Au has an electron affinity of 2.31 eV. Hg has no positive electron affinity: its atomic anion is unbound. The element Tl has an electron affinity of 0.32 eV. The measured electron affinity of Pb is 0.36 eV. The measured electron affinity of Bi is 0.94 eV. In the gas phase, At has an electron affinity of 2.42 eV as a free atom. What is the electron affinity of Rn? It is zero or negative, since the atom doesn't bind an extra electron. For Th, the electron affinity is 0.61 eV. The element U has an electron affinity of 0.31 eV.